Simulation summary

Task: estimate the PET-OMAD-S (machine-learned potential) result for rock-salt ZnO in Fm-3m, cubic (at 12 GPa) (remark: without LO-TO splitting).
Answer: highest optical phonon frequency at Γ 300 1/cm
When ZnO (P63mc) at ambient pressure is measured, the highest zone-centre phonon is 551.7 cm⁻¹ (single crystal, 10 K, inelastic neutron scattering).

Task: estimate the r2SCAN result for Pb3TiO6 in P4bm, tetragonal (remark: without LO-TO splitting).
Answer: highest optical phonon frequency at Γ 798 1/cm